Calculated properties

PBEsol run on Cs2KNa3F6 [C2] finished: Voigt–Reuss–Hill shear modulus = 13.62 GPa, Hill-averaged Young's modulus = 35.66 GPa, Hill-averaged Poisson ratio = 0.309, longitudinal sound speed in the polycrystalline material = 3.681 km/s, S-wave velocity of the polycrystalline material = 1.935 km/s
PBEsol run on GeHfO3 [R3m] finished: static relative permittivity = 15.3
r2SCAN+U+rVV10 run on Cs2NaMoCl6 double perovskite [Fm-3m] finished: calculated direct band gap = 3.50 eV
r2SCAN+rVV10 run on Sr2CdSnCl8 [P2/m] finished: energy above the ground-state hull = 75 meV per atom, cohesion energy = 3.65 eV per atom, density = 3.25 g/cm³, formation energy per atom including spin-orbit coupling = -2.051 eV per atom
r2SCAN shifted to the HSE06 gap run on Na3Ho3HfS8 [R-3m] finished: RI at 589 nm (polarization ⊥ c) = 2.46, c-axis refractive index at 589 nm = 2.25
r2SCAN+DMFT at 600 K with a fixed double counting, paramagnetic run on Y2Co3P4 [Cmce], double counting: fixed, bands: r2scan, kelvin: 600 finished: calculated paramagnetic-phase band gap from dynamical mean-field theory = 0.0 eV, maximum persistent local magnetic moment along one axis in the paramagnetic state (DMFT) = 0.55 μ_B, max. local √⟨m_z²⟩ (DMFT) = 1.41 μ_B
r2SCAN and HSE06 run on Sr3Gd4O9 [R3] finished: highest polar LO phonon frequency = 640 cm^-1
HSE06 run on MgTa2O6 [Pbcn] finished: high-frequency dielectric constant ε∞ = 3.99, real part of the refractive index = 2.00, optical birefringence = 0.145, reflectivity below the band gap = 0.111, electronic polarisability = 12.2 Å³ per formula unit; vs measured: MgTa2O6 (P42/mnm): refractive index 2.07 (in the basal plane, direct focusing in a polarizing microscope)
r2SCAN run on BaBi3O4SeI [P4/nmm] finished: magnetic moment per atom = 0.00 Bohr magnetons per atom
PBEsol+DMFT at 600 K with a fixed double counting run on La2Fe4Ge3Si [Amm2], double counting: fixed, bands: pbesol, kelvin: 600 finished: DMFT magnetic-ion character of the band-edge states (lesser of the two edge values, 0 if there is no gap or a broad band defines it) = 0.00 %
r2SCAN run on Co3NiSb12 [R-3] finished: magnetic moment per atom = 0.05 Bohr magnetons per atom
r2SCAN run on La2RuRhP2O2 [P-4m2] finished: abs. cross section per particle volume (small sphere in water, 400–700 nm) = 13 μm²/μm³, abs. cross section per particle volume (small sphere in water, 700–1350 nm) = 3.9 μm²/μm³
PBEsol run on KIn2F7 [Cmmm] finished: Debye characteristic temperature from elastic data = 322.6 K
r2SCAN+rVV10 run on BaAg2SnTeS3 [P1] finished: electric field gradient Vzz at Ba = 2.59 ×10²¹ V/m², asymmetry parameter of the electric field gradient at Ba = 0.69, Ba NQCC (absolute value) = 14.8 MHz, highest pure quadrupole resonance frequency of barium = 7.97 MHz, electric field gradient Vzz at Sn = 2.34 ×10²¹ V/m², asymmetry parameter of the electric field gradient at Sn = 0.67
r2SCAN+rVV10 run on CaGaI3 [C2/m] finished: energy above the ground-state hull = 80 meV per atom, cohesion energy = 3.11 eV per atom, density = 4.14 g/cm³, formation energy per atom including spin-orbit coupling = -1.170 eV per atom
HSE06 with spin–orbit coupling run on Ba3Sc4O9 [R-3m], p-type transport finished: largest ratio of power factor to scattering time at 300 K with a thermopower of at least 100 μV/K in magnitude = 4.8 ×10¹⁰ W/(m K² s)